Computed values

Crystal & Space group & System & Theory & Theoretical E$_{g}$ (direct) [eV] & measured \\
\hline
LiAgGa2Se4 & I-42m & on the lattice of LiAgGa2S4 & GGA-PBEsol & 1.209 & unstrained Li0.5Ag0.5GaSe2 (alloy, I-42d): band gap = 2.2 eV \\